Simulation summary

Ba2CaMoO6 (space group I4/m, No. 87) / hybrid DFT (HSE06) / computed smallest direct band-gap energy Eg,dir: 3.55 eV
AlF6KMn (space group Pnma, No. 62) / r2SCAN+U / mean K Bader volume: 20.9 Å3 / mean Mn Bader volume: 9.8 Å3 / mean Al Bader volume: 3.0 Å3 / mean F Bader volume: 14.4 Å3
CaF6RbSc (space group Imma, No. 74) / r2SCAN shifted to the HSE06 gap / refractive index extrapolated to infinite wavelength: 1.39 / ε_inf: 1.94 / optical constant n at 589 nm: 1.40 / static electronic birefringence: 0.012 / birefringence Δn at 589 nm: 0.012 / constringence: 82
La3Ag3Al8 (space group Immm) / DFT (r2SCAN) / density of states at the Fermi energy: 0.23 per eV per atom
AlGeSe (space group R-3m, No. 166) / r2SCAN+rVV10 / magnetic moment per atom: 0.0 μB per atom
LaPd3Se4 (space group Pm-3n) / DFT (r2SCAN) / mean La Bader volume: 20.5 Å3 / mean Pd Bader volume: 20.6 Å3 / mean Se Bader volume: 23.7 Å3
CCrHfN (space group P4/mmm, No. 123), P on the C site (P_C), 1 in 8 / PBEsol+DMFT / largest local d moment surviving at long times in the paramagnet: 2.819 μ_B / largest instantaneous d-electron local moment: 3.113 μ_B
Cr3Ni12W (space group P4/mmm, No. 123) / DFT (r2SCAN) / magnetic moment on the tungsten atom: 0.11 μ_B
cubic In2O3, Ga on the In site complexed with an In monovacancy (Ga_In–V_In) / hybrid DFT (HSE06) / total magnetic moment in charge state 0: 1 μ_B / total magnetic moment in charge state -1: 0 μ_B / total magnetic moment in charge state -3: 0 μ_B
SrFeP2O7 (space group P21/c), (001) surface, ending in O over Sr / r2SCAN+U / local moment on the iron atoms nearest the surface: 3.32 μ_B
CdHg2S2Se (space group Cmc21, No. 36), hole carriers / r2SCAN + SOC (remark: The undoped crystal's own electrons and holes change the coefficient by 10 μV/K or more up to 10¹⁹ per cm³ at 600 K and up to 10²⁰ at 900 K, and the second set's often at heavier doping and lower temperature too. Those values, of which some even have their sign reversed, hang on the gap, and on giving electrons and holes the same relaxation time. r2SCAN usually makes a gap too narrow. HSE06 gives these bands a gap of 0.79 eV) / absolute Seebeck coefficient S(T = 600 K) at doping level N = 1e+18 cm⁻³: -117 μV/K / absolute Seebeck coefficient S(T = 600 K) at doping level N = 1e+19 cm⁻³: 389 μV/K / absolute Seebeck coefficient S(T = 600 K) at doping level N = 1e+20 cm⁻³: 265 μV/K / absolute Seebeck coefficient S(T = 600 K) at doping level N = 1e+21 cm⁻³: 107 μV/K
TlSb(CO3)2 (space group C2/c) / r2SCAN+rVV10 / volume per atom: 14 A^3/atom
Ga4P3Bi (space group R3m) / DFT (LDA) / D(E) averaged from about 0.2 eV below to about 0.2 eV above EF: 0.120 states/eV per atom
BLaO5Si (space group P31, No. 144) / DFT (r2SCAN) / EFG Vzz (B): 0.57 ×10²¹ V/m² / electric field gradient asymmetry η at the boron nucleus: 0.86 / B NQCC (absolute value): 0.555 MHz / highest pure quadrupole resonance frequency of boron: 0.309 MHz
C6H6Cl6FeO9Ru2 (space group P-1, No. 2), at 0.5 GPa / rVV10 / volume per atom: 15 A^3/atom [observed: C6H6Cl6FeO9Ru2 (P-1) at ambient pressure: volume = 16.04 Å³/atom (120 K, diffraction)]
Mn3OCl5 (space group P-1) / r2SCAN+U+rVV10 / computed smallest direct band-gap energy Eg,dir: 0.83 eV